Calculated properties

Substitutional F on the O site (FO) in MoZnTeO6 [P2_12_12] (4c (0.22, 0.67, 0.11)) was studied in r²SCAN+rVV10 with HSE06 band edges, where its unpaired-electron count n_unp at a net charge of +1 equals 0.00, its unpaired-electron count n_unp at a net charge of 0 equals 1 and its unpaired-electron count n_unp at a net charge of -1 equals 0.00.

barium cadmium tungsten oxide (Ba2CdWO6) [I4/m] was studied in PET-OMAD-S (machine-learned potential), where its Hill-averaged shear modulus G_H equals 41.18 GPa, its polycrystalline Young's modulus (Hill) equals 111.4 GPa, its C11 equals 192.2 GPa, its C12 equals 84.11 GPa, its C13 equals 95.74 GPa and its C33 equals 202.1 GPa.

Within DFT-PBEsol, hafnium tantalum carbide (HfTa2C3) [Immm] is found to have a mean E_vac for a set of vacancies of 2.30 eV.

Within r²SCAN+U, Mn6O11F [Amm2] is found to have a net magnetization of 0.72 Bohr magnetons per atom.

Al2BaSe2S2 [Cccm] was studied in r²SCAN+rVV10, where its bulk modulus equals 36 GPa.

LaYInGe [Amm2] was studied in SCAN+rVV10, where its electronic density of states near the Fermi level (within about 0.4 eV) equals 0.694 states/eV per atom.

the Y-Co-Ru compound Y2Co3Ru [P6_3/mmc] was studied in DFT-r2SCAN, where its volume equals 16.1 Å³/atom.

Within optB88-vdW, AgCuSb2S4 [Pmn2_1] (remark: doubtful: it includes the strain energy of another functional's geometry) is found to have a ΔE_f of -0.34 eV per atom.

Within DFT-r2SCAN, the Mn-Co compound MnCo3 [Cmmm] is found to have a ΔE_f of -0.12 eV per atom.

Within DFT-r2SCAN, Ti2IrGa [F-43m] is found to have an unscreened free-electron (Drude) plasma energy of 2.62 eV, a ħω of the lowest plasmon of 17.16 eV, a solar absorptance of an opaque sample of 49 %, a visible light transmittance of a 10 nm film of 14 % and an average interband ε₂ between 800 and 2500 nm of 8.5.

Within r²SCAN+rVV10, P42/mnm FeF2(001) on P213 FeSi(100) is found to have a minimum distance across the interface d_min of 1.90 Å and a dipole potential step across the interface of -0.73 eV.

Within r²SCAN with spin–orbit coupling, electrons in the conduction band of strontium bismuth indium oxide (Sr2BiInO6) [P2_1/c] is found to have a (PF/τ)_max (900 K) of 15 ×10¹⁰ W/(m K² s).

Within DFT-r2SCAN, yttrium plutonium fluoride (YPu2F8) [C2/m] is found to have a ΔE_f of -4.07 eV per atom.

the Ba-Mg-In-Sn compound Ba2MgIn4Sn3 [P-4m2] was studied in DFT-r2SCAN, where its Ba 5d projected DOS at the Fermi level (states/eV per Ba atom) equals 0.33, its In 5s projected DOS at the Fermi level (states/eV per In atom) equals 0.11, its In 5p projected DOS at the Fermi level (states/eV per In atom) equals 0.31, its Sn 5s projected DOS at the Fermi level (states/eV per Sn atom) equals 0.091 and its Sn 5p projected DOS at the Fermi level (states/eV per Sn atom) equals 0.21.

Within r²SCAN with HSE06 band edges, the crystalline Ru/amorphous ZrO2 interface, with 4.5 interfacial O atoms per nm² (remark: a learned potential made the glass; doubtful) is found to have a p-type Schottky barrier height of 3.031 eV.

Within DFT-r2SCAN, Au7Sb [C2/m] is found to have a stiffness coefficient c11 of 166 GPa, a stiffness coefficient c12 of 130 GPa, a stiffness coefficient c13 of 121 GPa, a stiffness coefficient c22 of 143 GPa, a stiffness coefficient c23 of 126 GPa and a stiffness coefficient c33 of 116 GPa.

cerium yttrium plutonium selenide (CeY2PuSe4) [P2/m] was studied in DFT-r2SCAN, where its ΔE_f equals -2.05 eV per atom.

Within r²SCAN+U, lanthanum molybdenum oxide (LaMoO3) [Pnma] is found to have a density ρ of 6.98 g/cm3 and an energy above the lowest-energy combination of other phases of -72 meV atom⁻¹.

Within DFT-r2SCAN, the neutral Ba vacancy (VBa) in barium calcium ruthenium oxide (Ba3CaRu2O9) [P-3m1] (Wyckoff position 2d (1/3, 2/3, 0.33), Ba-rich conditions) is found to have an unrelaxed formation energy E_f of 9.20 eV.

A film with its surfaces parallel to the (110) planes of molybdenum phosphide (MoP) (about 8 Å thick, with nitrogen in place of the outermost phosphorus) was studied in DFT-HSE06, where its electronic density of states near the Fermi level (within about 0.2 eV) equals 0.455 states/eV per atom.

Within DFT-r2SCAN, AgMg2O6Br [R3] (in the unit cell of Mg2AgO6I) (remark: doubtful: the cell's symmetry or starting geometry may have kept it from a lower structure) is found to have a reflectance at 589 nm of 27.03 %, an index of refraction at 589 nm of 2.531, an optical extinction coefficient at a wavelength of 589 nm of 1.185, an index of refraction at 193 nm of 1.314 and an optical extinction coefficient at a wavelength of 193 nm of 1.732.

the Pt-Au compound Pt5Au [P-62m] was studied in DFT-r2SCAN, where its volume equals 15.7 Å³/atom.

Al3PAs2 [I-4m2] (+0.8% (110) biaxial strain) was studied in DFT-r2SCAN, where its softest optical mode frequency at q = 0 (negative if unstable) equals 102.0 1/cm, its direction-averaged lattice contribution to the thermal conductivity at 300 K equals 55.52 W/m-K, its lattice thermal conductivity κ_⊥ (normal to c) at 300 K equals 61.86 W/m-K and its average lattice thermal conductivity of the isotopically pure crystal at 300 K equals 55.52 W/m-K.

AgHfO5As [C2/c] was studied in DFT-r2SCAN, where its density ρ equals 6.63 g/cm3.

strontium lanthanum tungsten oxide (Sr2LaWO6) [C2/m] was studied in r²SCAN+U, where its energy separation to the next valence band of the same spin equals 2.30 eV.

Within r²SCAN+rVV10, VSeS [R-3m] is found to have a R at λ = 450 nm of 35 %, a R at λ = 550 nm of 43 %, a R at λ = 633 nm of 47 % and a R at λ = 650 nm of 46 %.

the ordered Hg0.5Zn0.5O(10-10) surface [R-3m] (5.5 Å thick) was studied in DFT-HSE06, where its surface ionization energy equals 5.84 eV.

the As2Se2S(0001) surface [R-3m] (outermost layer Se, subsurface As, from the bulk band edges) was studied in DFT-HSE06, where its conduction band minimum below the vacuum level equals 4.46 eV.

Within r²SCAN+rVV10 with HSE06 band edges, C on P's site in Sr3In2P4 [Pnnm] (site 4g at 0.24 0.57 0) is found to have a (0/1-) defect level above the top of the valence band of 0.69 eV and a (0/1-) defect level below the bottom of the conduction band of 0.63 eV.

In the lab, Ba2SnO4 (I4/mmm) shows a volume of 16.17 Å³/atom (diffraction). Ruddlesden-Popper Ba2SnO4 [I4/mmm] was studied in r²SCAN+rVV10, where its volume equals 16.2 Å³/atom.

Within r²SCAN with HSE06 band edges, the O vacancy (VO) in Sr3GeO5 [P4/ncc] (4c position, (x, y, z) = (0.25, 0.25, 0.29), growth chemical potentials minimizing the defect's E_form) (remark: further charges may be stable) is found to have a formation energy at the VBM for charge state +2 of -4.26 eV, a formation energy at the VBM for charge state +1 of -1.37 eV and a formation energy at the VBM for charge state 0 of 2.72 eV.

I-42d ZnSnAs2(110) on I-42d ZnSnP2(110) was studied in DFT-HSE06 (remark: not checked against measurements), where its valence band lineup (ZnSnAs2 measured from ZnSnP2) equals 0.42 eV and its conduction band lineup (ZnSnAs2 measured from ZnSnP2) equals -0.64 eV.